InGaSeTe (space group P3m1) / r2SCAN / hole mass (harmonic mean over directions): 0.142 m_e
hafnium cobalt silicide HfCo₂Si₂ (space group I4/mmm, no. 139) / r2SCAN / net magnetic moment: 0.00 μB/atom
Co2F7 (space group P1) / r2SCANh / calculated band gap: 2.40 eV
CrOF (space group P4₁2₁2, no. 92) / r2SCAN+rVV10 / density: 4.65 g/cm³ / cohesive energy: 5.15 eV/atom
γ-TiCu, (001) in-plane biaxial strain of +3% / PBEsol / lattice constant a: 3.170 Å / lattice constant c: 5.663 Å / density: 6.501 g/cm³ / mean distance to the nearest neighbour: 2.603 Å / shortest distance from Ti to its first shell of neighbours: 2.627 Å / longest distance from Ti to its first shell of neighbours: 3.170 Å; vs measured: unstrained TiCu (amorphous): density = 6.25 g/cm³; unstrained TiCu (γ, tetragonal, P4/nmm): a = 3.13, c = 5.91 Å (X-ray powder diffraction)
BiCd₄O(BO₃)₃ (space group Cm, no. 8) / r2SCAN with spin-orbit coupling / band gap with spin-orbit coupling in r2SCAN: 2.58 eV
Mn₆IrNi intermetallic (space group P-6m2, no. 187), cell parameters taken from Mn₆IrPt / PBE / mean distance to the nearest neighbour: 2.467 Å / mean distance from the Ni site to its 12 nearest neighbours: 2.584 Å
tungsten tetrachloride (space group P2₁/c, no. 14) / r2SCAN+U+rVV10 / formation energy: -0.94 eV/atom; vs measured: WCl4 (C2/m): formation enthalpy = -443 kJ/mol (298 K)
ZrVN2 (space group R-3m) / LDA / calculated band gap: 0.00 eV
Ca₃LaPd₄ intermetallic (space group Im-3m, no. 229) / r2SCAN, Reuss's bound at 300 K / Reuss bulk modulus at 300 K by r2SCAN: 60.4 GPa
ordered AlAs₀.₇₅P₀.₂₅ (space group P-43m, no. 215) / LDA / bulk modulus: 79 GPa
iron(III) fluoride (space group P4₃32, no. 212) / r2SCAN+U / volume: 14.9 Å³/atom; vs measured: FeF3 (R-3c): volume = 12.98 Å³/atom (diffraction)
NaInH4 (space group I41/a) / HSE06 / calculated least direct gap: 4.55 eV
titanium cobalt silicide Ti₆Co₁₆Si₇ (space group R-3m, no. 166) / r2SCAN (remark: the magnetic order is undecided) / net magnetic moment: 0.65 μB/atom
Ga2BAs2O8(AsO4) (space group C2), gap: G0W0 / the Bethe-Salpeter equation (on r2SCAN's bands) / binding energy of the lowest singlet exciton by the Bethe-Salpeter equation: 0.812 eV / height of the first bright exciton above the lowest singlet: 469 meV / separation of the lowest singlet from the first that isn't dark: 0.000 meV / height of the lowest singlet exciton above the lowest triplet: 336.3 meV
1T-PtSe2 (space group P-3m1) / PBE+D3(BJ) / density of states at the Fermi level: 0.255 states/eV per atom / mean Fermi velocity: 4.039 10⁵ m/s
TiZrPTe2 (space group R3m), sheet, 2 layers / LDA / cleavage energy: 0.29 J/m2
lithium metaborate (space group Pna2₁, no. 33) / r2SCAN / formation energy: -2.56 eV/atom; vs measured: LiBO2 (P21/c): formation enthalpy = -1032.2 kJ/mol (298.15 K)
thallium mercury oxide Tl₂HgO₂ (space group C2/m, no. 12) / rev-vdW-DF2 / net magnetic moment: 0.00 μB/atom
SrCuAs (space group P63/mmc) / r2SCAN, harmonic / ratio of the lowest phonon gap's upper edge to its lower (1 if there is no gap) by r2SCAN: 1.04 / top of the phonon spectrum by r2SCAN: 217 cm⁻¹ / lowest optical phonon at Γ (negative if imaginary) by r2SCAN: 80 cm⁻¹ / mean frequency of Sr's vibrations by r2SCAN: 115 cm⁻¹ / root-mean-square displacement of Sr along one axis at 298 K by r2SCAN: 0.09 Å / root-mean-square displacement of Sr along one axis at 0 K by r2SCAN: 0.0425 Å
zinc-blende aluminum phosphide (space group F-43m, no. 216), uniaxially strained by +1.6% along [110] / PBEsol / static dielectric constant: 10.6; vs measured: unstrained AlP (F-43m): static permittivity = 9.8 (compilation)
lead tin titanium oxide Pb₃SnTi₂O₉ (space group Cmm2, no. 35) / PBEsol / hole mass (harmonic mean over directions): 0.548 m_e
TlAl₃(BO₃)₄ (space group R32, no. 155), temperature: 300 / r2SCAN / lattice thermal conductivity in its best direction at 300 K by the Boltzmann equation in r2SCAN: 9.85 W/(m K) / mean lattice thermal conductivity with one isotope of each element at 300 K by the Boltzmann equation in r2SCAN: 9.76 W/(m K) / share of the heat-carrying phonons' scattering that is by four-phonon collisions at 300 K by the Boltzmann equation in r2SCAN: 4 % / free path beyond which half of the heat is carried at 300 K by the Boltzmann equation in r2SCAN: 21.5 nm / lattice thermal conductivity along a at 300 K by the Boltzmann equation in r2SCAN: 9.62 W/(m K) / lattice thermal conductivity along b at 300 K by the Boltzmann equation in r2SCAN: 9.62 W/(m K)
rock-salt lithium iodide / PBEsol / shear modulus (Hill average): 15.07 GPa / Young's modulus (Hill average): 37.03 GPa / elastic constant C11: 42.76 GPa / elastic constant C12: 12.69 GPa / elastic constant C44: 15.10 GPa / highest zone-centre vibration of the computed cell: 173.1 cm⁻¹; vs measured: shear modulus = 10.89 GPa (NaCl structure, polycrystal, 298 K, Voigt-Reuss-Hill average of single-crystal constants, from single-crystal elastic constants), Young's modulus = 27.45 GPa (NaCl structure, polycrystal, 298 K, Voigt-Reuss-Hill average of single-crystal constants, from single-crystal elastic constants), C11 = 28.5 GPa (single crystal, 298 K), C12 = 14 GPa (NaCl type, 298 K, adiabatic), C44 = 13.5 GPa (rock salt, single crystal)
SrCaGa8 (space group Cmmm) / PBE+D4 (remark: doubtful: it includes the strain energy of another functional's geometry) / energy of mixing from SrGa4 and CaGa4 in the I4/mmm structure: 2.349 meV/atom
Sr₄PbSn intermetallic (space group P2₁/m, no. 11) / r2SCAN+rVV10 / volume: 38.0 Å³/atom
CaRuAl₂ intermetallic (space group Cmcm, no. 63) / r2SCAN / bulk modulus: 55 GPa
BaGeO3 (space group P63/mmc) / HSE06@PBE / calculated smallest direct gap: 5.506 eV
antifluorite sodium selenide (space group Fm-3m, no. 225), +3% strain along [001], no Poisson relaxation / PET-OMAD-S (machine-learned potential) / energy relative to the unstrained cell: 2.988 meV/atom / uniaxial stress, positive in tension: 1.235 GPa
mercury(II) molybdate (space group I4₁/a, no. 88) / r2SCAN / formation energy: -1.54 eV/atom
barium lead antimonide Ba₂PbSb₂ (space group Immm, no. 71) / r2SCAN+rVV10 / formation energy: -0.98 eV/atom
GeCr2SiTe6 (space group R3), sheet, 2 layers / rVV10 / cleavage energy: 0.38 J/m2